First-principles data

Crystal; Symmetry; Case; Theory; Cell volume per atom [Å^3/atom]; experiment
As2Se3 (arsenic triselenide); No. 12; at 4.5 GPa; r2SCAN+D3(BJ); 21; As2Se3 (C2/m) at ambient pressure: volume 23.13 Å³/atom (diffraction)
Sr3Pu2HfAs6 (strontium plutonium hafnium arsenide); No. 12; -; r2SCAN+rVV10; 27; -
BaCeAlS4 (barium cerium aluminum sulfide); No. 11; -; r2SCAN+rVV10; 25; -
PdGaRhO6 (palladium gallium rhodium oxide); No. 102; -; r2SCAN; 10; -